Simulation summary

formula & space group & functional & estimated position of the lowest-energy 4f–5d absorption of trivalent cerium [eV] \\
\hline
La5LuSi12N22 & P4nc & r²SCAN+U ΔSCF, scaled to measurement & 2.77 \\
BaSiF6 & R-3m & PBEsol ΔSCF, scaled to measurement & 5.62 \\